* Sc3FeC4 (space group Immm): DFT-r2SCAN volume 11.2 Å³ per atom; vs measured: volume = 11.16 Å³/atom (293 K, diffraction)
* Nb3V3Ir2 (space group R32): DFT-r2SCAN volume 15.3 Å³ per atom
* Mg6Zn2Ga (space group Immm): DFT-r2SCAN volume 19.8 Å³ per atom
* L12 CrPt3 (space group Pm-3m): DFT-HSE06 volume 14.8 Å³ per atom; vs measured: volume = 14.52 Å³/atom (diffraction)
* Cs2ZnRu(CN)6 (space group Fm-3m): DFT-r2SCAN volume 18.6 Å³ per atom
* CaCu2In5 (space group Immm): DFT-r2SCAN volume 22.3 Å³ per atom
* MnGaAl2 (space group I4/mmm): DFT (LDA) volume 13.2 Å³ per atom
* InGa2P3 (space group I-4m2), -1.2% biaxial strain parallel to (001): DFT-HSE06 volume 21.7 Å³ per atom